Calculated properties

r2SCAN predicts that Zn2FeV (I4/mmm) has a bare conduction-electron plasma energy Ep of 3.65 eV, an unscreened plasma energy (minimum over polarisation directions) of 3.06 eV, a lowest plasmon energy ħω_pl of 15.09 eV, a solar absorptance at zero transmittance of 44 %, a luminous transmittance T_lum for a 10 nm thin film of 22 % and a hyperbolic window width of 0.00 eV.

HSE06 predicts that GaMo4C2As (P-6m2) has a DOS within ~0.2 eV of EF of 0.492 states/eV per atom.

r²SCAN+rVV10 gives Mg3Nb6O11(0001) covered by Cu2O(111) a work of separation of 1.63 J m-2, a d_min (film–substrate) of 1.90 angstrom and an interface dipole of 1.11 eV.

r2SCAN predicts that Mo9W2 (C2/m) has a W 5d partial density of states at the Fermi level per eV per W atom of 0.38 and a Mo 4d partial density of states at the Fermi level per eV per Mo atom of 0.47.

r2SCAN gives Co3Si (Cmcm) a bulk modulus K of 227 GPa.

r²SCAN with spin–orbit coupling gives free carriers (electrons) in ZnCaOSe (P63mc) a Seebeck coefficient (1e+18 cm⁻³ doping, 600 K) of -398 uV/K, a Seebeck coefficient (1e+19 cm⁻³ doping, 600 K) of -208 uV/K and a Seebeck coefficient (1e+20 cm⁻³ doping, 600 K) of -71 uV/K.

HSE06 predicts that NiMnAs6 (C2/m) has a calculated energy band gap of 0.00 eV.

revTPSS gives Pt3Ta (P21/m) an average volume per atom of 15.3 Å^3/atom. In the lab, it shows a volume of 15.35 Å³/atom (diffraction).

MACE-MPA-0 (machine-learned potential) gives Ni2LaMgP2 (P-3m1) (-0.5% equibiaxial strain in (11-20)) a lowest zone-center optical phonon frequency (negative if imaginary) of 95.39 1/cm.

r2SCAN gives AlCu3 (Immm) an interband imaginary permittivity ε″ at 0.5 eV of 32, an interband imaginary permittivity ε″ at 0.75 eV of 14, an interband imaginary permittivity ε″ at 1 eV of 18, an interband imaginary permittivity ε″ at 1.25 eV of 8.5, an interband imaginary permittivity ε″ at 1.5 eV of 4.7 and an interband imaginary permittivity ε″ at 2 eV of 2.0.

BEEF-vdW predicts that TlCuTe2 (P-4m2) has a shear modulus (VRH average) of 13.07 GPa, a VRH Young's modulus of 34.61 GPa, an elastic stiffness coefficient c11 of 53.47 GPa, an elastic stiffness coefficient c12 of 17.66 GPa, an elastic stiffness coefficient c13 of 27.50 GPa and an elastic stiffness coefficient c33 of 43.33 GPa.

r²SCAN with spin–orbit coupling predicts that spinel manganese(II) chromite has a spin-only magnetisation of 0.15 T. As measured, it has a saturation moment per atom of 0.1714 μB (net low-temperature moment based on neutron diffraction).

r2SCAN predicts that HfZr2 (Cmcm) has a first-neighbor distance r(Hf–Hf) of 3.15 angstrom and a NN Hf–Zr separation of 3.16 angstrom.

r²SCAN+rVV10 predicts that Mg2Ba2As2O (P63/mmc) (at T = 600 K) has a phonon thermal conductivity along the a axis of 2.0 W/(m K), a κph ∥ b of 2.0 W/(m K) and a lattice part of the thermal conductivity along c of 1.6 W/(m K).

r2SCAN gives Rh3CrAs4 (Pm) a bulk modulus K of 142 GPa.

r²SCAN+rVV10 gives Pm-3m SrHg(100) on F-43m InP(100) (remark: this method failed a lab check: work of separation) a work of separation of 1.50 J m-2.